Computed values

Crystal; Space group; System; Theory; Calculated lowest direct band-gap energy E_dir [eV]; experiment
NaLiSrSiO4; I-4; -3% biaxial strain in the (001) plane, other dimensions held; evGW0@r²SCAN; 8.365; -
Mg5SeTe4; I-4m2; -3% biaxial strain in the (001) plane; r²SCAN; 2.773; -
KRbSe₂O₈F₂; P1, triclinic; -1% biaxial strain in the (010) plane; HSE06; 5.708; -
θ-alumina; -; +2.4% uniaxial strain along [100]; HSE06; 6.759; unstrained Al2O3 (R-3c): band gap = 8.8 eV